Calculations on zincblende zinc telluride with a Pourbaix diagram (r2SCAN, with tabulated energies of ions and oxides) yield a maximum fraction of atoms other than O and H dissolved or released as gas at pH 7 between −0.7 and 0.7 V of 100 %, a volume of oxygen-bearing solid products relative to the original volume at the maximum Pourbaix decomposition energy (pH 7, −0.7 to 0.7 V) of 0.0 and a worst-case Pourbaix instability (pH = 7, E = −0.7 to 0.7 V) of 0.98 eV atom⁻¹.